{"compound": "Pd₂Pt₅Cu₂", "space_group": "C2/m", "method": "DFT-r2SCAN", "avg. Im ε_inter for λ from 800 to 2500 nm": 75}
{"compound": "Ca₄CoNi₃Ga₈", "space_group": "Cm", "system": "at the lattice parameters of Ba₄CoNi₃Ga₈", "method": "DFT-PBEsol", "density of states within about 0.4 eV of the Fermi energy [states/eV per atom]": 0.609}
{"compound": "La2MgIn2", "space_group": "P4/mbm", "method": "DFT-r2SCAN", "elastic stiffness C11 [GPa]": 70.7, "elastic stiffness C12 [GPa]": 26.2, "elastic stiffness C13 [GPa]": 38.0, "elastic stiffness C33 [GPa]": 86.3, "elastic stiffness C44 [GPa]": 40.4, "elastic stiffness C66 [GPa]": 19.1}
{"compound": "Ba2Au7Al12", "space_group": "P-6", "method": "DFT-r2SCAN", "ρλ figure of merit along the worst transport axis [×10⁻¹⁶ Ω m²]": 40.6}
{"compound": "ordered Mg₀.₅Hg₀.₅S", "space_group": "R3m", "method": "GW (G0W0 from r²SCAN)", "theoretical Eg^dir [eV]": 1.93, "quasiparticle weight at the valence band maximum": 0.75, "quasiparticle residue at the bottom of the conduction band": 0.79, "theoretical band gap with SOC [eV]": 1.90, "theoretical direct band gap with SOC [eV]": 1.90}
{"compound": "NaCd₁₂In", "space_group": "P-6", "method": "DFT-r2SCAN", "volume [A^3/atom]": 22}
{"compound": "2H-WSe2", "space_group": "P63/mmc", "experimental value": "band gap 1.2 eV (2H)", "method": "DFT-HSE06", "theoretical band gap Eg [eV]": 1.5}
{"compound": "La4Ni4As2SbP", "space_group": "Imm2", "method": "DFT-HSE06", "remark": "doubtful: the cell and its end members may not have kept one structure", "enthalpy of mixing ΔH_mix from the P-6m2 end members La₂Ni₂AsP and La₂Ni₂AsSb [meV per atom]": -0.560}
{"compound": "Fe₅Co", "space_group": "P-3m1", "system": "(0001) slab, terminated by Fe over Fe and Fe and, on the other side, terminated by Fe over Co", "method": "DFT-r2SCAN", "average surface energy [J/m2]": 2.70, "average tensile surface stress (τ11 + τ22)/2 [N/m]": 1.4}
{"compound": "Au₂ZnSiS₂Te₂", "space_group": "C2", "method": "DFT-r2SCAN", "min. optical phonon freq. at Γ (imag. as negative) [cm^-1]": 31.37}
{"compound": "Y₅Ir₂In₄", "space_group": "Pbam", "system": "neutral indium vacancy (V_In) (13-fold site), 44-site supercell, all Δμ = 0 relative to the elemental phases", "method": "DFT-PBEsol", "formation enthalpy [eV]": 2.3}
{"compound": "Nb₄PdPt₃Ge₄", "space_group": "Pm", "method": "DFT-r2SCAN", "bulk modulus K [GPa]": 201}
{"compound": "SrPt₂Ga₂", "space_group": "I4/mmm", "method": "DFT-r2SCAN", "absorptive part of the interband relative permittivity at 0.5 eV": 34, "absorptive part of the interband relative permittivity at 0.75 eV": 35, "absorptive part of the interband relative permittivity at 1 eV": 24, "absorptive part of the interband relative permittivity at 1.25 eV": 25, "absorptive part of the interband relative permittivity at 1.5 eV": 21, "absorptive part of the interband relative permittivity at 2 eV": 11}
{"compound": "C₄H₁₆N₁₀O₆S", "space_group": "P-1", "method": "r²SCAN+rVV10 shifted to the HSE06 gap", "long-wavelength index of refraction": 1.63, "electronic part of the relative permittivity (εel)": 2.67, "RI at 589 nm": 1.65, "birefringence Δn at long wavelengths": 0.229, "Δn(589 nm)": 0.246, "νd": 44}
{"compound": "Co₂Ga₂Se₅", "space_group": "P-3m1", "system": "under 3 GPa pressure", "method": "HISS", "max. atomic spin moment ms [Bohr magnetons]": 1.423}
{"compound": "Zr₂In₉", "space_group": "P-3m1", "method": "DFT-r2SCAN", "unscreened Drude plasma frequency ħω_p [eV]": 4.51, "lowest-energy plasmon [eV]": 12.29, "−ε1/ε2 at 633 nm": 0.23, "αs (opaque sample) [%]": 35, "visible light transmission (VLT) through a 10 nm film [%]": 15, "width of the photon-energy range with hyperbolic dispersion [eV]": 0.00}
{"compound": "SmGa₆", "space_group": "P4/nbm", "method": "DFT-r2SCAN", "wavelength at the reflectance minimum [nm]": 500, "reflectance at the dip [%]": 61}
{"compound": "NbNiTeSe", "space_group": "Pmna", "method": "DFT-HSE06", "theoretical band gap Eg [eV]": 0.0}
{"compound": "LaSb(100) (Fm-3m)/ZrO₂(100) (Pca2₁)", "method": "r²SCAN+rVV10", "remark": "this method failed a lab check: work of separation", "work of separation W_sep [J/m2]": 1.03}
{"compound": "Cs₂RbRuF₆", "space_group": "Fm-3m", "method": "DFT-r2SCAN", "ΔHf [eV atom⁻¹]": -2.6}
{"compound": "Ca2CuRuO6", "space_group": "P21/c", "method": "DFT-r2SCAN", "modulus of elasticity in shear [GPa]": 74.0, "Young's modulus E [GPa]": 193, "Poisson's ratio (μ)": 0.30, "crystal density [g cm⁻³]": 5.11, "bulk modulus under hydrostatic loading [GPa]": 164, "Ranganathan–Ostoja-Starzewski anisotropy index": 0.14}
{"compound": "CoCu₃", "space_group": "P-6m2", "method": "DFT-r2SCAN", "volume [A^3/atom]": 11}
{"compound": "ScAgGe", "space_group": "P-6m2", "method": "DFT-r2SCAN", "ρλ figure of merit along the worst transport axis [×10⁻¹⁶ Ω m²]": 146}
{"compound": "Rb₂AuCuSe₂", "space_group": "C2/m", "method": "r²SCAN+D3(BJ)-ATM+SOC", "directionally averaged hole effective mass (harmonic mean) [m0]": 0.432}